With r²SCAN, we obtain for Sr8CuAg2 [Cm] a volume magnetization μ_0M of 0.017 T and a spin polarisation P(E_F) of 17 %.
Calculations on tetragonal BeLiAs [P4/nmm] (-1.5% (100) biaxial strain) with GGA-PBEsol yield a cell volume per atom of 13.8 Å3/atom. When unstrained BeLiAs (P4/nmm) is measured, the volume is 14.57 Å³/atom (diffraction).